Simulation summary

With HSE06, we obtain for Cs₄Cu₂Cd₅S₈ in Pban, orthorhombic a theoretical E_g^dir of 2.99 eV.
Calculations on the (0001) face of Cu₂NiMn₃O₈ in R3̄m, rhombohedral (outermost layer half a plane of Ni, subsurface Cu, from the bulk band edges) with HSE06 yield a CBM depth below vacuum of 3.48 eV.
With r2SCAN, we obtain for Zr₃Al₅ in Pmmm, orthorhombic a plasma energy of 3.92 eV, a root-mean-square Fermi velocity of 4.97 ×10⁵ m/s, a ρ_0 × λ of 17.2 ×10⁻¹⁶ Ω m², an ω_p,min of 3.54 eV, a largest principal plasma frequency of 4.21 eV and a ρ × λ (best axis) of 15.9 ×10⁻¹⁶ Ω m².
With r2SCAN, we obtain for Na₅Y₄Si₄O₁₆F in I4̄, tetragonal (remark: signs depend on the cell's orientation) an ionic contribution to the electro-optic coefficient r63 of 0.28 pm/V, an ionic contribution to the electro-optic coefficient r41 of 0.22 pm/V, an ionic contribution to the electro-optic coefficient r13 of -0.25 pm/V and an ionic contribution to the electro-optic coefficient r51 of -0.04 pm/V.
Calculations on Ti₄MnFe in P4/mmm, tetragonal with r2SCAN yield a magnetic ordering temperature in the mean-field approximation of 1040 K and a Curie–Weiss temperature of 993 K.
Calculations on MgGe2O5 in P-1 (at 600 K) with r2SCAN yield a frequency below which phonons contribute 50% of κ_L in 100 nm grains of 100 cm⁻¹ and a frequency below which phonons contribute 90% of κ_L in 100 nm grains of 348 cm⁻¹.
Calculations on the DyH₂(111) [Fm3̄m]/InSb(110) [F4̄3m] interface with r2SCAN+rVV10 with HSE06 band edges (remark: this method failed a lab check: a barrier's change between two metals on one substrate; 4f levels left out) yield a Schottky barrier Φ_n of -0.275 eV and a Schottky barrier Φ_p of 0.364 eV.
With r2SCAN+rVV10, we obtain for Ca₂YPaSb₄ in P2/m, monoclinic a formation energy from the elements of -1.11 eV/atom.
Calculations on GeVO₄ in I4̄, tetragonal with HSE06 yield a theoretical energy gap of 2.80 eV.
With anisotropic Eliashberg theory in r2SCAN, we obtain for Ti₂Mo₂N₃ in I4/mmm, tetragonal (spin-orbit: if heavy) an anisotropic Eliashberg T_c (r2SCAN, with any spin-orbit correction) of 6.6 K.
Calculations on HoScO3 in Pnma (at 300 K) with r2SCAN yield a frequency below which phonons contribute 50% of κ_L in 100 nm grains of 75 cm⁻¹ and a frequency below which phonons contribute 90% of κ_L in 100 nm grains of 367 cm⁻¹.
With r2SCAN+U, we obtain for RbLiNpO₃ in Cmcm, orthorhombic an E_hull of 0.0 meV per atom and a ρ of 6.39 g/cc.
Calculations on Fr2KAsH2F4 in I4/mmm with PET-MAD-S 1.6 (machine-learned potential) yield a B_0 of 28 GPa.
Calculations on BaHfSe3 in C2/c with r2SCAN+rVV10 yield an average electron effective mass of 0.20 m_0.
With r2SCAN+rVV10, we obtain for TaSi₂(0001) [P6₄22] deposited on Mn₂Au(110) [I4/mmm] a work of separation per unit area of 3.49 J m⁻², a smallest cross-interface atomic separation of 2.46 Å and a work function difference (film minus the substrate) of -0.42 eV.
Calculations on mobile electrons in LiAlP₂S₆ in C2/c, monoclinic with HSE06+SOC yield a thermopower at 600 K for a doping level of 1e+18 cm⁻³ of -684 μV K⁻¹, a thermopower at 600 K for a doping level of 1e+19 cm⁻³ of -485 μV K⁻¹, a thermopower at 600 K for a doping level of 1e+20 cm⁻³ of -287 μV K⁻¹ and a thermopower at 600 K for a doping level of 1e+21 cm⁻³ of -94 μV K⁻¹.
With r2SCAN, we obtain for PdIn6Sn2 in Amm2 a n(Sn 5s) per atom summed over filled states of 1.4, a centre of gravity of the occupied Sn 5s states with respect to the Fermi energy of -6.87 eV, a n(Sn 5p) per atom summed over filled states of 2.5 and a centre of gravity of the occupied Sn 5p states with respect to the Fermi energy of -2.91 eV.
Calculations on theta-MnN ((001) in-plane biaxial strain of +2.4%, no out-of-plane cell relaxation) with r2SCAN yield a density of states within about 0.4 eV of the Fermi energy of 0.292 states/eV per atom, a highest Γ-point phonon frequency of the simulation cell of 555.0 cm⁻¹, a max. atomic spin moment m_s of 3.541 Bohr magnetons, a strain energy of 14.48 meV per atom and a direction-averaged in-plane stress σ_ip (positive for tension) of 9.826 GPa. When unstrained MnN (theta-MnN, tetragonally distorted NaCl type, I4/mmm) is measured, the ordered moment is 3.3 μB (for Mn, 300 K, neutron powder diffraction).
Calculations on Mg5In4Sn in P4/mmm with r2SCAN yield a density of states at the Fermi level with spin-orbit coupling of 0.35 per eV per atom.
With LDA, we obtain for Ag₃PS₄ in Pmn2₁, orthorhombic (+1.5% (001) biaxial strain) a strain energy of 3.151 meV per atom and a direction-averaged in-plane stress σ_ip (positive for tension) of 1.672 GPa.
Calculations on Rb2NaScBi2 in Ibam with r2SCAN+rVV10 yield a cell volume per atom of 37.9 Å3/atom.
With r2SCAN, we obtain for Na₃VS₄ in P4̄2₁c, tetragonal an average electron effective mass of 3.70 m_0.
With r2SCAN, we obtain for Cu₃PS₄ in I4̄2m, tetragonal a largest linear electro-optic coefficient of 1.58 pm/V, a max. electro-optic FOM (n³r) of 43.4 pm/V and a largest electro-optic n³r normalised to the permittivity along the field of 4.04 pm/V.
Calculations on antimony diffusing interstitially in In₂AlSb₃ in I4̄m2, tetragonal (path: the easiest) with HSE06 on a learned potential's paths yield an activation barrier for hopping of 0.33 eV.
With r2SCAN+rVV10 with HSE06 band edges, we obtain for the SrSe(100) [Fm3̄m]/YOF(0001) [R3̄m] heterojunction a valence band offset ΔE_v (positive if lower in the substrate) of 2.70 eV and a conduction band offset ΔE_c (positive if lower in the substrate) of -1.02 eV.
Calculations on Fe₇Co₂Al₃ in Immm, orthorhombic (67% unlike-species pairs, Immm ordering) with r2SCAN yield a net spin moment of 1.69 μB per atom.
With r2SCAN, we obtain for Cr₂FeGaN in P4/mmm, tetragonal a net spin moment of 1.50 μB per atom.
With HSE06, we obtain for neutral zirconium on the vanadium site (Zr(V)) in Zr₂VAl₃ in R3̄m, rhombohedral (24 atoms per supercell) a density of states within about 0.4 eV of the Fermi energy of 0.615 states/eV per atom.
Calculations on the (111̄) face of Ni₄B₃ in C2/c, monoclinic (outermost layer Ni, subsurface 2 Ni) with r2SCAN yield a tensile surface stress τ averaged over in-plane directions of 2.6 N/m.
Calculations on CdZnSi₂As₄ in I4̄, tetragonal with r2SCAN yield a DOS-weighted average of E − E_VBM over occupied As 4s states of -10.94 eV, a n(As 4p) per atom summed over filled states of 4.0 and a DOS-weighted average of E − E_VBM over occupied As 4p states of -2.89 eV.
Calculations on AgZn2GaSe4 in I-42m with r2SCAN+rVV10 yield a formation energy from the elements of -0.66 eV/atom.
With r2SCAN+rVV10, we obtain for C₉H₂₁CuIN₃ in P1̄, triclinic an E_hull of 108 meV per atom, an energy of cohesion of 4.12 eV/atom, a ρ of 1.89 g/cc and a DFT+SOC formation energy of -0.162 eV/atom.